| Compound | Space group | Theory | Result | experiment |
|---|---|---|---|---|
| NaGe₂N₃ | Cmc2₁ | r²SCAN | gap slope with pressure 60.7 meV/GPa; calculated gap slope with log volume -9.25 eV; calculated least direct gap slope with log volume -8.58 eV; hydrostatic bulk modulus 152 GPa | - |
| Ba2SrBN3 | P4/mmm | r²SCAN | gap slope with pressure -39.9 meV/GPa; calculated gap slope with log volume 2.60 eV; calculated least direct gap slope with log volume 2.68 eV; hydrostatic bulk modulus 65.0 GPa | - |
| ZrZnSr₂Se₅ | Cmc2₁ | r2SCAN+rVV10 | gap slope with pressure -44.9 meV/GPa; calculated gap slope with log volume 2.14 eV; calculated least direct gap slope with log volume 1.92 eV; hydrostatic bulk modulus 47.6 GPa | - |
| Bi₃Ag₂₅O₁₈ | P3̄ | r²SCAN | gap slope with pressure -4.7 meV/GPa; calculated gap slope with log volume 0.40 eV; calculated least direct gap slope with log volume 0.00 eV; hydrostatic bulk modulus 84.0 GPa | - |
| C10H8Br2CuN2 | C2/c | r2SCAN+rVV10 | gap slope with pressure -16.1 meV/GPa; calculated gap slope with log volume 0.24 eV; calculated least direct gap slope with log volume 0.80 eV; log moment slope with log volume 0.03; hydrostatic bulk modulus 14.7 GPa | - |
| tetragonal strontium molybdate | - | r²SCAN | gap slope with pressure -4.9 meV/GPa; calculated gap slope with log volume 0.36 eV; calculated least direct gap slope with log volume 0.36 eV; hydrostatic bulk modulus 72.8 GPa | bulk modulus 71 GPa (scheelite, powder, 300 K, high-pressure x-ray diffraction) |
| TiPtBa₂O₆ | Fm3̄m | r²SCAN | gap slope with pressure 19.4 meV/GPa; calculated gap slope with log volume -3.50 eV; calculated least direct gap slope with log volume -3.53 eV; hydrostatic bulk modulus 180 GPa | - |
| TiCuLa₂S₅ | Cmc2₁ | r²SCAN | gap slope with pressure -5.2 meV/GPa; calculated gap slope with log volume 0.41 eV; calculated least direct gap slope with log volume 0.43 eV; log moment slope with log volume 0.68; hydrostatic bulk modulus 79.0 GPa | - |
| Mn₉Zn₂O₁₃ | P1̄ | r2SCAN+U | gap slope with pressure -2.4 meV/GPa; calculated gap slope with log volume 0.22 eV; log moment slope with log volume 0.10; hydrostatic bulk modulus 94.9 GPa | - |
| SnMgTl₂Se₄ | I4̄2m | r2SCAN+rVV10 | gap slope with pressure -89.3 meV/GPa; calculated gap slope with log volume 2.75 eV; calculated least direct gap slope with log volume 2.75 eV; hydrostatic bulk modulus 30.8 GPa | - |
| PdCa₃P₂ | Pnma | r²SCAN | gap slope with pressure 3.7 meV/GPa; calculated gap slope with log volume -0.20 eV; calculated least direct gap slope with log volume -0.20 eV; hydrostatic bulk modulus 55.4 GPa | - |
| Sr₃Ba₂Sb₄ | P2₁/c | r2SCAN+rVV10 | gap slope with pressure -47.2 meV/GPa; calculated gap slope with log volume 1.61 eV; calculated least direct gap slope with log volume 1.71 eV; hydrostatic bulk modulus 34.2 GPa | - |
| ordered Ge₀.₁₈₇₅Si₀.₈₁₂₅ | P1 | r²SCAN | gap slope with pressure -17.5 meV/GPa; calculated gap slope with log volume 1.62 eV; calculated least direct gap slope with log volume 1.71 eV; hydrostatic bulk modulus 92.4 GPa | - |
| MgCr₃S₃O₂₄Se₃ | P1 | r2SCAN+U | gap slope with pressure 27.4 meV/GPa; calculated gap slope with log volume -1.50 eV; calculated least direct gap slope with log volume -1.73 eV; log moment slope with log volume 0.27; hydrostatic bulk modulus 54.9 GPa | - |
| SrB₄S₇ | Pmn2₁ | r²SCAN | gap slope with pressure -56.0 meV/GPa; calculated gap slope with log volume 3.95 eV; calculated least direct gap slope with log volume 3.17 eV; hydrostatic bulk modulus 70.5 GPa | - |
| schaurteite (Ca₃Ge(SO₄)₂(OH)₆·3H₂O) | - | r²SCAN | gap slope with pressure 74.4 meV/GPa; calculated gap slope with log volume -4.12 eV; calculated least direct gap slope with log volume -4.12 eV; hydrostatic bulk modulus 55.3 GPa | - |
| (C₄H₁₀O₂N)Cl·H₂O | P1 | r2SCAN+rVV10 | gap slope with pressure 87.0 meV/GPa; calculated gap slope with log volume -1.28 eV; calculated least direct gap slope with log volume -1.06 eV; hydrostatic bulk modulus 14.7 GPa | - |
| La5Gd3O12 | P1 | r²SCAN | gap slope with pressure 13.9 meV/GPa; calculated gap slope with log volume -1.76 eV; log moment slope with log volume 0.02; hydrostatic bulk modulus 127 GPa | - |
| calcium zinc oxysulfide | P6₃mc | r²SCAN | gap slope with pressure 62.2 meV/GPa; calculated gap slope with log volume -4.84 eV; calculated least direct gap slope with log volume -4.84 eV; hydrostatic bulk modulus 77.8 GPa | - |
| Al₄Ba₃O₉ | P1̄ | r²SCAN | gap slope with pressure 45.7 meV/GPa; calculated gap slope with log volume -3.80 eV; calculated least direct gap slope with log volume -4.06 eV; hydrostatic bulk modulus 83.0 GPa | - |
| copper(II) hexafluorosilicate | P1̄ | r²SCAN | gap slope with pressure -19.7 meV/GPa; calculated gap slope with log volume 0.74 eV; calculated least direct gap slope with log volume 0.70 eV; log moment slope with log volume 0.00; hydrostatic bulk modulus 37.6 GPa | - |
| CaMnTe2 | P-3m1 | r2SCAN+rVV10 | gap slope with pressure -57.2 meV/GPa; calculated gap slope with log volume 2.76 eV; calculated least direct gap slope with log volume 2.55 eV; log moment slope with log volume 0.14; hydrostatic bulk modulus 48.3 GPa | - |
| Ba₄As₂Te | I4₁/amd | r2SCAN+rVV10 | gap slope with pressure -54.9 meV/GPa; calculated gap slope with log volume 1.14 eV; calculated least direct gap slope with log volume 1.14 eV; hydrostatic bulk modulus 20.8 GPa | - |
| SrLaCuGaO5 | Cc | r²SCAN | gap slope with pressure 0.1 meV/GPa; calculated gap slope with log volume -0.01 eV; calculated least direct gap slope with log volume -0.87 eV; log moment slope with log volume 0.27; hydrostatic bulk modulus 120 GPa | - |
| MgTeO₄ | P2₁/c | r²SCAN | gap slope with pressure 42.5 meV/GPa; calculated gap slope with log volume -6.17 eV; calculated least direct gap slope with log volume -6.17 eV; hydrostatic bulk modulus 145 GPa | - |
| ZnC₂O₄·2H₂O | C2/c | r2SCAN+rVV10 | gap slope with pressure -60.0 meV/GPa; calculated gap slope with log volume 1.36 eV; calculated least direct gap slope with log volume 1.28 eV; hydrostatic bulk modulus 22.6 GPa | - |
| BiAcRa₂O₆ | R3̄ | r²SCAN | gap slope with pressure 45.6 meV/GPa; calculated gap slope with log volume -4.89 eV; calculated least direct gap slope with log volume -7.23 eV; hydrostatic bulk modulus 107 GPa | - |
| RuSr₃LiO₆ | R3̄c | r²SCAN | gap slope with pressure -9.4 meV/GPa; calculated gap slope with log volume 0.99 eV; calculated least direct gap slope with log volume 0.99 eV; log moment slope with log volume 0.11; hydrostatic bulk modulus 105 GPa | - |
| ordered Ba₀.₅Ca₀.₅As | P6̄m2 | r2SCAN+rVV10 | gap slope with pressure 11.5 meV/GPa; calculated gap slope with log volume -0.51 eV; calculated least direct gap slope with log volume -1.35 eV; hydrostatic bulk modulus 44.1 GPa | - |
| BiSr₃O₃Cl₃ | Pnma | r²SCAN | gap slope with pressure -97.6 meV/GPa; calculated gap slope with log volume 3.03 eV; calculated least direct gap slope with log volume 3.07 eV; hydrostatic bulk modulus 31.0 GPa | - |
| NbMn₂Sr₃O₉ | P3̄m1 | r2SCAN+U | gap slope with pressure -10.9 meV/GPa; calculated gap slope with log volume 1.86 eV; calculated least direct gap slope with log volume 1.83 eV; log moment slope with log volume 0.45; hydrostatic bulk modulus 171 GPa | - |
| TlVO₉S₂ | P2₁2₁2₁ | r²SCAN | gap slope with pressure -116 meV/GPa; calculated gap slope with log volume 3.12 eV; calculated least direct gap slope with log volume 1.78 eV; hydrostatic bulk modulus 27.0 GPa | - |